FeMn2Ni4Pd in P-4m2, superlattice, 2/2 stacking / DFT-PBEsol / ΔEf: 0.01 eV/atom
Al3F13K2Tl2 in P-1 / r2SCAN+rVV10 / mean atomic volume: 15.1 Å3/atom
lone Nb in polar HfO2 at Δμ(O) = −3.5 eV / hybrid DFT (HSE06) (remark: Fermi level 2 eV below the conduction edge) / formation energy (E_form): 0.181 eV
hcp Ag in P63/mmc, +2% uniaxial strain along [1-100] / SCC-DFTB (tight binding) / minimum optical phonon frequency ω_min at the Γ point (imaginary modes negative): 38.57 cm-1
AlCu2GaO4 in P-3m1, (10-10) plane strained biaxially by +1.2% / rSCAN / calculated smallest direct gap: 2.477 eV
HMn2NaO4 in P21/m, double counting: following, kelvin: 600 / PBEsol+DMFT at 600 K, paramagnetic / gap in the paramagnetic DMFT spectral function: 2.3 eV / maximum persistent local magnetic moment along one axis in the paramagnetic state (DMFT): 3.9 Bohr magnetons / highest DMFT-calculated instantaneous local moment along the quantization axis: 3.99 Bohr magnetons
zinc-blende indium monoarsenide in F-43m, under an applied pressure of 1.5 GPa / DFT-PBEsol (remark: without LO-TO splitting) / highest-frequency Γ mode without LO–TO splitting: 217 cm-1 [experiment: InAs (zincblende, F-43m) at ambient pressure: highest zone-centre phonon = 217.4 cm⁻¹ (300 K, polarized micro-Raman)]
Li2Ni3O8Ru in Cm / r2SCAN+U / net magnetic moment μ: 0.14 Bohr magnetons per atom
H5Y2 in P4/mmm / PBEsol with the coupling to phonons / γ: 2.99 mJ/(mol K²)
ClHg3O in C2/c / DFT (r2SCAN) (remark: without LO-TO splitting) / highest-frequency Γ mode without LO–TO splitting: 519 cm-1
NiSi3P4 in I-42m, neutral P interstitial, 32-atom cell / mBJ / calculated HOMO-LUMO gap: 0.000 eV
MgS2Zn in Pna21 / DFT-PBE / net magnetic moment μ: 0.00 Bohr magnetons per atom